| formula | space group | system | experiment | functional | remark | result |
|---|---|---|---|---|---|---|
| Y4PS3 | I4/mmm | - | - | r2SCAN | - | mean Bader basin volume V_Bader of Y 15.2 Å3; mean Bader basin volume V_Bader of P 30.0 Å3; mean Bader basin volume V_Bader of S 27.2 Å3 |
| K4Na2Si6O15 | C2/c | - | - | r2SCAN | - | energy separation between the two highest valence bands 0.00 eV |
| ZnGaGeN₃ | Pna2₁, orthorhombic | - | - | r2SCAN | - | volumetric mass density 6.09 g/cm3; cohesive energy E_c 4.20 eV atom⁻¹ |
| C₁₂H₈AgN₃O₅ | P1̄, triclinic | - | - | r2SCAN+rVV10 | - | occupation n_2p per N atom 3.1; centroid of the occupied N 2p PDOS (E_VBM = 0) -6.32 eV; occupation n_1s per H atom 0.6; centroid of the occupied H 1s PDOS (E_VBM = 0) -6.70 eV |
| ScPt5Al2 | I4/mmm | - | - | r2SCAN | - | total magnetic moment per atom 0.00 μ_B/atom |
| Fr₂KAlCl₆ | Fm3̄m, cubic | (110) surface, 11.2 Å thick | - | r2SCAN | - | avg. NN distance r_NN 2.660 Å; slab thickness between the outermost nuclei 10.69 Å; shortest interatomic distance 2.247 Å |
| rhombohedral BiFeO3 | R3c | -1% biaxial strain in the (11-20) plane | unstrained BiFeO3 (R3c): volume = 12.40 Å³/atom (10 K, diffraction) | HSE06 | - | average volume per atom 12.4 Å³/atom |
| VP4 on c-BN(001) | - | - | - | r2SCAN with HSE06 band edges | this method failed its lab check | electron barrier height 3.25 eV; hole barrier height 2.54 eV |